DFT results

ordered Mg0.5Cd0.5Te (No. 26), F-for-Te substitution (FTe), on the 2a site, fractional coordinates 0, 0.16, 0.63 / HSE06 hybrid DFT / trap level Et − Ev (+1/-1) 1.73 eV / trap depth Ec − Et (+1/-1) 0.69 eV
Rb2KU2O7 (Cmcm) / r2SCAN+U / 4p orbital population per Rb atom (occupied states) 5.9 / centroid of the occupied Rb 4p PDOS (E_VBM = 0) -10.42 eV / 3p orbital population per K atom (occupied states) 6.0 / centroid of the occupied K 3p PDOS (E_VBM = 0) -12.97 eV / 6d orbital population per U atom (occupied states) 1.7 / centroid of the occupied U 6d PDOS (E_VBM = 0) -3.95 eV
Cs2RuF2I3Br (No. 42) / SevenNet-0 (machine-learned potential) (remark: doubtful: it relaxed to a cell whose proportions differ from the given one's by over 8%) / formation energy per atom -1.34 eV atom⁻¹
Sr2Cr0.75Al0.25TaO6 (No. 225), random substitutional alloy / r2SCAN+U (remark: The cell didn't keep the structure that is given, since the atoms of one kind of site moved 0.18 Å together, so its values are those of a distorted form) / formation energy per atom -3.27 eV atom⁻¹
TeS (P1) / GW (G0W0@r2SCAN) / calculated max. energy gap near EF 1.105 eV / calculated energy gap between occupied and unoccupied states 1.105 eV
TlNdS2 (No. 166), at T = 300 K / r2SCAN+rVV10 / κ_lat (a axis) 2.3 W/mK / LTC along the b-axis 2.3 W/mK / lattice part of the thermal conductivity along c 1.4 W/mK
TlC4O2F2 (No. 2) / r2SCAN meta-GGA / me* (DOS) 1.4 mₑ / effective density of states at the conduction band edge at room temperature 3.9e+19 cm^-3 / energy of the next conduction band above the lowest one 0.79 eV / effective mass of holes 3.7 mₑ / DOS effective mass m*_DOS (holes) 4.9 mₑ / NV (300 K) 2.7e+20 cm^-3
BaSrCaFeO5 (No. 44) / HSE06 hybrid DFT (remark: doubtful: the cell isn't fully relaxed) / volume 14.0 A^3/atom
Nd2MgGe2 (No. 127) / r2SCAN meta-GGA / worst-axis ρ0λ 43.2 ×10⁻¹⁶ Ω m²
BaCu2(PO4)2 (No. 2) / r2SCAN+U / average Bader volume of Ba 24.5 Å3 / average Bader volume of Cu 8.9 Å3 / average Bader volume of P 2.8 Å3 / average Bader volume of O 14.1 Å3
Pd9Ge2Bi (No. 123) / r2SCAN meta-GGA / DOS at EF 0.25 per eV per atom
BiRuSe (No. 14), S-for-Se substitution (SSe), defect formation energy minimized over growth conditions / r2SCAN with HSE06 band edges / defect formation enthalpy with the Fermi energy at midgap 0.14 eV
Mg3Te2S (No. 9) / r2SCAN+rVV10 / largest principal value of the r2SCAN BTE lattice thermal conductivity tensor at room temperature 7.68 W/mK
Ni6Al5Ga (No. 65) / HSE06 hybrid DFT / calculated band gap Eg 0.00 eV
MgGeTeO6 (No. 163) / AFQMC on cohesion (with the RPA's size correction) / atomisation energy per atom calculated with AFQMC 4.538 eV atom⁻¹ / relative correlation contribution to the cohesive energy 49 %
CaCuP (No. 194), p-type conduction / HSE06 with spin–orbit coupling / Seebeck coefficient at 900 K and a carrier concentration of 1e+18 cm⁻³ 134 uV/K / Seebeck coefficient at 900 K and a carrier concentration of 1e+19 cm⁻³ 200 uV/K / Seebeck coefficient at 900 K and a carrier concentration of 1e+20 cm⁻³ 157 uV/K
Ti3Mn2Ru (P4/mmm) / r2SCAN meta-GGA / shear modulus 81.7 GPa / Young's modulus 193 GPa / Poisson coefficient 0.18 / density 6.99 g/cc / bulk modulus under hydrostatic loading 101 GPa / universal elastic anisotropy (AU) 0.14
GeP2 (germanium diphosphide) (No. 55), (100)-oriented surface / r2SCAN meta-GGA / specific surface energy 0.04 J/m²
CdGeN2 (cadmium germanium nitride) (No. 92) / r2SCAN+rVV10 / volume 13.4 A^3/atom
Hf9V4S (P63/mmc) / r2SCAN meta-GGA / DOS at EF 0.99 per eV per atom
BaMgB2O5 (No. 5) / r2SCAN meta-GGA / hole effective mass at 2° from [10−1] 2.2 mₑ / m*h,b 2.4 mₑ / hole effective mass at 24° from [101] 27 mₑ
HfZrNbN3 (No. 187) / rev-vdW-DF2 / density of states within about 0.4 eV of the Fermi energy 0.364 states/eV per atom
Cu2ZnSnS4 (copper zinc tin sulfide) (No. 111) / r2SCAN meta-GGA / formation energy per atom -0.57 eV atom⁻¹; vs measured: Cu2ZnSnS4 (I-4): formation enthalpy = -468 kJ/mol (at 298 K, by reaction calorimetry from simple sulphides)
tetragonal Ca4Sb2O (001)/cubic BaSnO3 (100) / r2SCAN+rVV10 with HSE06 band edges / hole barrier from Ca4Sb2O into BaSnO3 3.72 eV / electron barrier from BaSnO3 into Ca4Sb2O 2.50 eV